Measurements on Fe3Ge (Pm-3m) find an ordered moment of 2.2 μB (for Fe, by magnetisation measurements) and a saturation moment per atom of 1.65 μB (cubic). At the DFT (PBE) level, Fe₃Ge (Pm3̄m) shows a site magnetic moment (max.) of 2.20 μ_B, a magnetisation μ_0M of 1.55 T, an absolute DOS spin polarization at E_F of 56 % and a magnetic energy difference ΔE = E_other − E_FM (lowest-energy other order) of 115 meV per magnetic atom.
At the r2SCAN with spin-orbit coupling level, Rb2ScInF6 (Fm-3m) shows a r2SCAN+SOC band gap of 3.93 eV.
At the hybrid DFT (HSE06) level, Hf2(CN2)N2 (P-3m1) shows a theoretical energy band gap of 3.5 eV.
According to GW (G₀W₀@PBE), ordered InP₀.₅As₀.₅ (P4̄m2) has a theoretical energy band gap of 0.6 eV.
At the r2SCAN+rVV10 level, defect chalcopyrite cadmium gallium telluride shows an E_form of -0.4 eV atom⁻¹.
According to DFT (PBE), Cs₂LiGdCl₆ double perovskite has a crystallographic density D_x of 3.51 g/cc, an energy above the convex hull of competing phases of 0 meV per atom and a crystal binding energy relative to isolated atoms of 3.70 eV atom⁻¹.
At the PET-OMAD-S (machine-learned potential) level, ordered In₀.₂₅Ga₀.₇₅As (P4̄m2) shows an elastic modulus C44 of 41.74 GPa, a ν_VRH of 0.276, an empirically predicted hardness H_V of 4.800 GPa, a polycrystalline P-wave velocity of 4.370 km s⁻¹, an aggregate shear-wave velocity V_S of 2.430 km s⁻¹ and a Debye temperature (elastic) of 279.1 K.
According to hybrid DFT (HSE06), BaAg₂SiTe₄ (I4̄2m) has a theoretical smallest direct gap of 0.79 eV and a crystallographic density D_x of 5.71 g/cc.
At the DFT (r2SCAN) level, cobalt(IV) oxide (Pa3̄) shows a crystallographic density D_x of 6.41 g/cc, an energy above the convex hull of competing phases of 118 meV per atom, a crystal binding energy relative to isolated atoms of 4.47 eV atom⁻¹ and a total density of states (TDOS) at E_F of 0.08 per eV per atom.
At the r2SCAN with the coupling to phonons level, Hf₃Ir₃GeSi₂ (P6̄2m) shows an electronic heat capacity coefficient γ_el (r2SCAN functional) of 13.59 mJ/(mol K²).
At the DFT (PBEsol) level, CaHg2 (P6/mmm) shows a resistivity ρ at 300 K of 26 μΩ·cm.
According to DFT (PBE), Sc₂Be₂I (P6̄m2) has a crystallographic density D_x of 4.08 g/cc, an energy above the convex hull of competing phases of 74 meV per atom, a crystal binding energy relative to isolated atoms of 3.76 eV atom⁻¹ and a total density of states (TDOS) at E_F of 1.10 per eV per atom.
Measurements on TiRh3 (Pm-3m) find a volume of 13.96 Å³/atom (diffraction). According to DFT (PBE), TiRh3 (Pm-3m) has a cell volume per atom of 14 Å^3/atom.
At the r2SCAN+U level, CoAsO₄ (Cmmm) (spin polarisation off) shows a shear modulus of 153 GPa and a modulus of elasticity of 385 GPa.
According to DFT (PBEsol), Nb₂VCN₂ (I4mm) (remark: without LO-TO splitting) has a maximum zone-center phonon frequency (no LO-TO splitting) of 649 cm⁻¹.
At the DD-r2SCANH with spin-orbit coupling level, lithium aluminum ditelluride (Cc) shows a theoretical energy band gap of 3.4 eV.
At the DFT (PBE) level, CsRhSn₂S₆ (C2/m) shows an E_form of -0.7 eV atom⁻¹.
At the PET-OMAD-S (machine-learned potential) level, rock-salt barium sulphide (at 3 gigapascals) shows an average κ_L at 300 K of 8.214 W m-1 K-1 and a mean κ_lat of the monoisotopic crystal at T = 300 K of 8.275 W m-1 K-1.
At the DFT (PBEsol) level, alpha2-trititanium aluminide (at 4.5 gigapascals) shows a frequency of the lowest Γ-point optical mode (negative values denote imaginary frequencies) of 144.5 cm⁻¹.
At the r2SCAN+rVV10 level, TiAuCd6 (P4/nmm) shows a largest principal value of the plasma frequency tensor of 6.88 eV and a plasma frequency anisotropy (ω_p,max − ω_p,min) of 2.31 eV.
At the DFT (PBEsol) level, Ca₂Pd₄GaGe (Pmn2₁) shows an E_form of -0.8 eV atom⁻¹.
According to DFT (r2SCAN), magnesium germanium nitride (I4̄2d) has a maximum eigenvalue of the hole effective-mass tensor of 1.39 mₑ, a splitting between the top two valence bands at the VBM of 0.16 eV, a minimum energy separation to the next conduction band for states near the CBM of 0.70 eV and a smallest separation ΔE_min to the next band for near-edge hole states of 0.08 eV.
At the DFT (r2SCAN) level, Nb3Mo3Co7 (R3m) (+1% uniaxial strain along [0001]) shows an electronic DOS in a window of about ±0.4 eV centered on the Fermi energy of 1.145 states/eV per atom, an E(ε) − E(0) of 1.613 meV per atom and a uniaxial stress (tension positive) of 3.977 GPa.
Measurements on CuHgSI (orthorhombic, low-temperature) find a density of 6.71 g/cm³. At the DFT (r2SCAN) level, CuHgSI (Pna21) shows a crystallographic density D_x of 6.62 g/cc, an energy above the convex hull of competing phases of 14 meV per atom and a crystal binding energy relative to isolated atoms of 2.43 eV atom⁻¹.